Computed values

Compound, Symmetry, System, measured, Functional, Remark, Result
NbMo2B6, R-3m, -, -, PET-OMAD-S (machine-learned potential), -, volume 8.8 Å³/atom
GdVO4, No. 152, -, -, r2SCAN, -, energy of formation -3.13 eV/atom
Lu2AgCuTe4, No. 156, -, -, r²SCAN+rVV10, without LO-TO splitting, top optical phonon 181 cm-1
Ta3VC2, No. 156, -, -, r2SCAN, -, volume 13.1 Å³/atom
double perovskite Ca2CoTeO6, -, -, -, r²SCAN+rVV10, -, density 5.18 g/cm³; energy above competing phases 28 meV/atom; cohesive energy 5.11 eV/atom
Li4Zn5Si3, P-6m2, -, -, r²SCAN+rVV10, -, energy of formation -0.12 eV/atom
Li11Cu7Sb2, No. 164, -, -, r2SCAN, -, energy of formation -0.30 eV/atom
ordered Sn2.5Ge0.5As2, No. 156, -, -, r2SCAN, -, density 5.35 g/cm³; energy above competing phases 39 meV/atom; cohesive energy 3.19 eV/atom; states at Fermi level 0.013 per eV per atom
VNi2B12, No. 15, -, -, PBE, -, lattice constant a 12.38 Å; lattice constant b 5.554 Å; lattice constant c 7.909 Å; β of the conventional cell 122.5 °
KBSe2, No. 70, compare: mixture, -, RPBE against the same mixture, -, energy in RPBE above the mixture of its competing phases 47 meV per atom
Rh2Ge3Te3, No. 148, -, -, r2SCAN, -, volume 22.7 Å³/atom
(AsH2Cl)(PH2Cl), No. 1, -, -, r²SCAN+D4, -, density 2.16 g/cm³; energy above competing phases 128 meV/atom
GeB5O7F3, No. 9, temperature: 300, -, "PET-MAD, anharmonic (SCPH), static frequency at 300 K, on a structure that the potential relaxed and DFT didn't", -, static frequency of the lowest optical mode at Γ at 300 K by SCPH in a learned potential 37 cm⁻¹
Ge, -, -, bulk modulus 76.8 GPa, GFN1-xTB (tight binding), -, bulk modulus 69 GPa
SmHg2, No. 191, -, -, r2SCAN, -, density 12.38 g/cm³; states at Fermi level 0.573 per eV per atom
CsSnIBr2, No. 26, -, -, r2SCAN, -, energy of formation -1.26 eV/atom
BN, No. 216, -, bulk modulus 369 GPa (cubic), PBEsol, -, bulk modulus 386 GPa
B2 IrAl, Pm-3m, -, -, PBE, -, shear modulus (Hill average) 89.39 GPa; Young's modulus (Hill average) 237.4 GPa; elastic constant C11 301.4 GPa; elastic constant C12 194.4 GPa; elastic constant C44 126.1 GPa; Poisson's ratio (Hill average) 0.328
K2SnBi, Pbcm, -, -, r2SCAN, -, net moment 0.00 μB/atom
Li3PSe4, I-42m, -, -, LDA, -, static permittivity 8.0
rocksalt GeS, -, -, GeS (Pnma): volume 20.48 Å³/atom (diffraction), r2SCAN, -, volume 19.6 Å³/atom
Cs2Co2O5, No. 8, -, -, r²SCAN+U, -, largest atomic moment 2.79 μB; magnetisation 0.00 T; lead of parallel spins over the best other order -387 meV per magnetic atom
γ-TiAl, P4/mmm, +3% biaxial strain in the (001) plane, unstrained TiAl (phase not stated): resistivity 48.5 μΩ cm (fused sample), r2SCAN, -, lowest optical phonon at the zone centre (negative if imaginary) 282.1 cm⁻¹; resistivity from phonons at 300 K (in the basal plane) 16.98 μΩ cm; resistivity from phonons at 300 K (along c) 27.44 μΩ cm; electron-phonon coupling constant λ 0.424; electrons' mean free path at 300 K 5.275 nm
TiFeCoGe, No. 129, -, -, r2SCAN, -, net moment 0.01 μB/atom